Compound  Space group  System  Method  Remark  Result  experimental value
Ga3 La1 O6  Pbca  -  r²SCAN  -  formation energy -2.5 eV per atom  -
SrBi2Ta2O9(100)/Sr3Sn2O7(100) interface  -  -  r²SCAN+rVV10  -  work of separation 1.73 J/m²; shortest distance across 2.33 Å; interface dipole 3.51 eV  -
In8 Sn3 Te19 Tl4  C2  -  r²SCAN+rVV10  -  net magnetic moment 0.0 μB per atom  -
C8 Nb1 Si7  P-4m2  neutral niobium monovacancy (V_Nb), 64-atom cell, from the pure elements  r²SCAN  -  formation energy 2.5 eV  -
BCBF  Cm  hole carriers  r²SCAN+SOC  -  Seebeck coefficient at 600 K (doping 1e+18 per cm³) 719 μV/K; Seebeck coefficient at 600 K (doping 1e+19 per cm³) 520 μV/K; Seebeck coefficient at 600 K (doping 1e+20 per cm³) 321 μV/K; Seebeck coefficient at 600 K (doping 1e+21 per cm³) 117 μV/K  -
rock-salt CaO  Fm-3m  +1% biaxial strain in the (110) plane  PET-OMat-S+D3(BJ) (machine-learned potential)  -  volume 14 Å³ per atom  unstrained CaO (Fm-3m): volume 13.92 Å³/atom (300 K, diffraction)
Cu2 Sc1 Te3  C2/m  -  r²SCAN+rVV10  -  states at the Fermi level 0.38 per eV per atom  -
BaTi3(BO3)4  C2  -  r²SCAN+U  -  electron density of states mass 23 m_e; effective density of conduction states at 300 K 2.7e+21 per cm³; distance to the next conduction band of its spin 0.00 eV; hole mass 27 m_e; hole density of states mass 17 m_e; effective density of valence states at 300 K 1.8e+21 per cm³  -
GeSi5  P-3m1  -2% uniaxial strain along [0001]  CHGNet 0.3.0 (machine-learned potential)  -  volume 21 Å³ per atom  -
Sb5 Sc6 Sn1  C2/m  121Sb Mössbauer parameters  r²SCAN+rVV10  -  mean isomer shift against InSb 1.20 mm/s  -
Fe4Pd4Pt  I4/mmm  -  r²SCAN  -  formation energy -0.1 eV per atom  -
Li2 Mg1 Si1 Te4  I-42m  -  GGA-PBEsol  doubtful  hole mass (harmonic mean over directions) 0.981 m_e  -
Ag1 La2 Ru1  Amm2  -  r²SCAN  -  resistivity times mean free path along worst axis 21.2 ×10⁻¹⁶ Ω m²  -
Ga2 La1 Mg4  P4_2/mnm  -  r²SCAN  -  permittivity at 633 nm (ε1) -11; permittivity at 633 nm (ε2) 23  -
Ba2 O6 Pt1 Ti1  Fm-3m  -  r²SCAN  -  energy above hull 19 meV/atom; cohesive energy 5.71 eV/atom; density 7.91 g/cm³; formation energy with spin-orbit coupling -2.570 eV/atom  -
C4H2O4  P2_1/m  -  r²SCAN+rVV10  -  nearest neighbours (H–O) 1.05 Å; nearest neighbours (C–O) 1.23 Å  -
Ag2ZnSnS4  I-4  Sn vacancy  r²SCAN with HSE06 band edges  -  zero phonon line (hole capture at charge +1) 0.90 eV; relaxation energy (hole capture at charge +1) 0.67 eV  -
Lu1 Y4  I4/m  -  r²SCAN  -  density of states within about 0.2 eV of the Fermi level 1.657 states/eV per atom; Drude plasma energy (mean over directions) 3.728 eV; Drude plasma energy (in the basal plane) 3.610 eV; Drude plasma energy (along c) 3.954 eV; resistivity times mean free path, ρλ (mean over directions) 11.90 10⁻¹⁶ Ω m²; resistivity times mean free path, ρλ (in the basal plane) 12.80 10⁻¹⁶ Ω m²  -
Co1 Ge4 Ir2  C2/m  -  r²SCAN  -  mean Bader charge (Co) -0.18 e; mean Bader charge (Ir) -0.77 e; mean Bader charge (Ge) 0.43 e  -
La3MgO  Pm-3m  -  r²SCAN  -  superconducting temperature at other mu star (0.10) 0.85 K; superconducting temperature at other mu star (0.16) 0.18 K  -
CoIrPt  I4mm  -  r²SCAN  -  colour CIELAB (L*) 88; colour CIELAB (a*) 1; colour CIELAB (b*) 0.00; colour CIELAB (C*) 1  -
Ag1 Mg1 Ni4  F-43m  -  r²SCAN  -  field gradient Vzz (Mg) 0.00 ×10²¹ V/m²; field gradient Vzz (Ni) 0.65 ×10²¹ V/m²; field gradient's asymmetry (Ni) 0.00; quadrupole coupling size (Ni) 2.56 MHz; highest NQR line (Ni) 1.28 MHz; field gradient Vzz (Ag) 0.00 ×10²¹ V/m²  -
TiCoIrIn  F-43m  -  r²SCAN  -  interband ε2 (0.5 eV) 37; interband ε2 (0.75 eV) 19; interband ε2 (1 eV) 11; interband ε2 (1.25 eV) 14; interband ε2 (1.5 eV) 15; interband ε2 (2 eV) 17  -
Ag1 Co1 Cu1 Ni1  Pmm2  +1% uniaxial strain along [001]  GGA-PBEsol  -  density of states within about 0.2 eV of the Fermi level 1.142 states/eV per atom; mean Fermi velocity 2.402 10⁵ m/s; spin polarisation near the Fermi level -65.27 %; largest spin moment on one atom 1.656 μB; orbital moment of the most magnetic element 0.119 μB; energy relative to the unstrained cell 0.557 meV/atom  -
As1 Co1 H1 Sc1  P4/nmm  -  r²SCAN  -  magnetisation 0.17 T; spin polarisation at Fermi level 31 %  -
Mg1 Pd6 Pt2  P4_2/mnm  -  r²SCAN  -  nearest neighbours (Mg–Pd) 2.74 Å; nearest neighbours (Pd–Pt) 2.75 Å  -
a-SnZnAlGaOx (Sn:Zn:Al:Ga = 40:29:18:13)  -  -  r²SCAN+rVV10  a learned potential made the glass  density 5.667 g/cm³; Young's modulus 122.277 GPa; mean coordination of the cations 5.039; mean bond length 1.986 Å; formation energy -2.004 eV/atom  -
S8 Sb1 Ti3  R-3m  -  r²SCAN+rVV10  -  reflectance (450 nm) 25 %; reflectance (550 nm) 34 %; reflectance (633 nm) 37 %; reflectance (650 nm) 38 %  -
Ir2Si  Pnma  Al substituting for Si, 1 in 8  r²SCAN+SOC  -  density of states within about 0.4 eV of the Fermi level 0.442 states/eV per atom  -
Sc1 Te2 Y1  Imm2  -  r²SCAN+rVV10  -  computed band gap with spin-orbit coupling 0.00 eV  -
rock-salt thulium antimonide  -  -  HSE  -  undoped carriers of each sign (300 K) 4.3e+20 per cm³; undoped carriers of each sign (600 K) 4.4e+20 per cm³; undoped carriers of each sign (900 K) 4.6e+20 per cm³  -
Ba2YbIrO6  Fm-3m  at 300 K  r²SCAN  -  frequency below which heat is carried (50%) 84 cm-1; frequency below which heat is carried (90%) 169 cm-1  -